Calculated properties

crystal & space group & case & theory & calculated band gap [eV] & lab value \\
\hline
AgLiB2S4 & I-4 & under +1.12% shear between [110] and [001] & hybrid DFT (HSE06) & 3.04 & - \\
KAcCr2O8 & P-3m1 & - & DFT (r2SCAN) & 3.18 & - \\
Ga2La & P6/mmm & +1% strain applied along the [1-100] axis & DFT (LDA) & 0.00 & unstrained Ga2La (P6/mmm): band gap = 0 eV (a metal, no gap) \\
Mo4W3Nb2 & P-3m1 & under biaxial strain of +1% in the (0001) plane & HISS & 0.00 & - \\
Al2YN3 & Cmc21 & - & hybrid DFT (HSE06) & 3.38 & - \\
NiCo6Ti5 & Immm & - & hybrid DFT (HSE06) & 0.00 & - \\
PdNi5Se12 & C2/m & - & hybrid DFT (HSE06) & 0.00 & - \\
WTa3C3 & R3m & - & DFT (r2SCAN) & 0.00 & - \\
CdSiAsP & I212121 & (1,1) superlattice & DFT (LDA) & 1.05 & - \\
Pt5Rh & Cmmm & - & DFT (r2SCAN) & 0.00 & - \\
Sr2SiS4 & P21/m & - & hybrid DFT (HSE06) & 3.96 & optical gap = 4.35 eV (roughly, the onset of absorption, at an unstated temperature, by diffuse reflectance, on a powder) \\
Sn3Te2Se & P-3m1 & - & hybrid DFT (HSE06) & 0.00 & - \\
Ba2Sr5Ca5 & C2/m & - & DFT (r2SCAN) & 0.00 & - \\
Bi4In3Ba2 & Cmce & - & r2SCAN+rVV10 & 0.00 & - \\
Sn3La10As3 & P-62m & - & DFT (r2SCAN) & 0.00 & - \\
Sn3S2Br2 & C2/m & - & r2SCAN+rVV10 & 1.03 & - \\
SrRbBrCl2 & P4/mbm & - & hybrid DFT (HSE06) & 6.00 & - \\
AlTaO4 & I41/a & - & hybrid DFT (HSE06) & 5.29 & - \\
Zn3S2Te & I-4m2 & - & hybrid DFT (HSE06) & 2.19 & - \\
Al8Bi22AgYO48 & P1 & - & r2SCANh & 1.84 & - \\
BaAgO2 & Cmmm & - & SCAN & 0.00 & - \\
CsMgFe2Cl8 & P-1 & - & hybrid DFT (HSE06) & 1.47 & - \\
GaInSSe & R3m & - & r2SCAN0 & 2.35 & - \\
TiNa2PoO6 & R3 & - & hybrid DFT (HSE06) & 2.86 & - \\